compound & symmetry & observed & functional & result \\
\hline
CaNiRuGe$_{2}$ & No. 119 & - & r2SCAN meta-GGA & V$_{zz}$ at the Ge nucleus -7.17 ×10²¹ V/m²; η$_{Q}$(Ge) 0.61; Ge quadrupolar coupling magnitude 34.0 MHz; highest pure quadrupole resonance frequency of germanium 5.49 MHz \\
TlSr$_{2}$YBr$_{8}$ & No. 10 & - & r²SCAN+rVV10 & V$_{zz}$ at the Y nucleus 3.87 ×10²¹ V/m²; η$_{Q}$(Y) 0.08 \\
Zr2Co2Ir & Immm & - & r2SCAN meta-GGA & V$_{zz}$ at the Zr nucleus -4.65 ×10²¹ V/m²; η$_{Q}$(Zr) 0.39; Zr quadrupolar coupling magnitude 19.8 MHz; highest pure quadrupole resonance frequency of zirconium 5.77 MHz; V$_{zz}$ at the Co nucleus 2.33 ×10²¹ V/m² \\
Au$_{4}$Al & No. 87 & - & r2SCAN meta-GGA & V$_{zz}$ at the Al nucleus -0.05 ×10²¹ V/m²; η$_{Q}$(Al) 0.00 \\
TiO2 & Pnma & TiO2 (I41/amd): quadrupole coupling = 4.79 MHz (for Ti, for ⁴⁹Ti, at room temperature, by nuclear magnetic resonance, on a powder); TiO2 (P42/mnm): field gradient asymmetry = 0.19 (for Ti, at room temperature, by nuclear magnetic resonance, on a powder) & r2SCAN meta-GGA & V$_{zz}$ at the Ti nucleus 2.09 ×10²¹ V/m²; η$_{Q}$(Ti) 0.09; Ti quadrupolar coupling magnitude 12.5 MHz; highest pure quadrupole resonance frequency of titanium 2.67 MHz \\
AcScNpO$_{6}$ & No. 163 & - & r²SCAN+U & V$_{zz}$ at the Sc nucleus 1.52 ×10²¹ V/m²; η$_{Q}$(Sc) 0.00; Sc quadrupolar coupling magnitude 8.09 MHz; highest pure quadrupole resonance frequency of scandium 1.73 MHz; V$_{zz}$ at the Ac nucleus -8.56 ×10²¹ V/m²; η$_{Q}$(Ac) 0.00 \\
C$_{32}$H$_{24}$N$_{2}$O$_{2}$ & No. 2 & - & r²SCAN+rVV10 & V$_{zz}$ at the O nucleus 17.3 ×10²¹ V/m²; η$_{Q}$(O) 0.59; O quadrupolar coupling magnitude 10.7 MHz; highest pure quadrupole resonance frequency of oxygen 3.03 MHz; V$_{zz}$ at the N nucleus -9.86 ×10²¹ V/m²; η$_{Q}$(N) 0.26 \\
CaLaRhCu & No. 38 & - & r2SCAN meta-GGA & V$_{zz}$ at the Ca nucleus 0.55 ×10²¹ V/m²; η$_{Q}$(Ca) 0.34; Ca quadrupolar coupling magnitude 0.543 MHz; highest pure quadrupole resonance frequency of calcium 0.115 MHz; V$_{zz}$ at the La nucleus -2.91 ×10²¹ V/m²; η$_{Q}$(La) 0.15 \\
Y$_{2}$Rh$_{6}$Si & No. 225 & - & r2SCAN meta-GGA & V$_{zz}$ at the Y nucleus 0.00 ×10²¹ V/m²; V$_{zz}$ at the Rh nucleus -3.08 ×10²¹ V/m²; η$_{Q}$(Rh) 0.00; V$_{zz}$ at the Si nucleus 0.00 ×10²¹ V/m² \\
YVO$_{3}$ & No. 185 & - & r²SCAN+U & V$_{zz}$ at the V nucleus -8.47 ×10²¹ V/m²; η$_{Q}$(V) 0.06; V quadrupolar coupling magnitude 10.6 MHz; highest pure quadrupole resonance frequency of vanadium 2.28 MHz \\
ScHfCu2Ge2 & P3m1 & - & r2SCAN meta-GGA & V$_{zz}$ at the Sc nucleus -2.26 ×10²¹ V/m²; η$_{Q}$(Sc) 0.00; Sc quadrupolar coupling magnitude 12.0 MHz; highest pure quadrupole resonance frequency of scandium 2.57 MHz; V$_{zz}$ at the Hf nucleus -11.8 ×10²¹ V/m²; η$_{Q}$(Hf) 0.00 \\
GaP$_{3}$O$_{9}$ & No. 9 & - & r2SCAN meta-GGA & V$_{zz}$ at the Ga nucleus 0.69 ×10²¹ V/m²; η$_{Q}$(Ga) 0.99; Ga quadrupolar coupling magnitude 2.84 MHz; highest pure quadrupole resonance frequency of gallium 1.63 MHz \\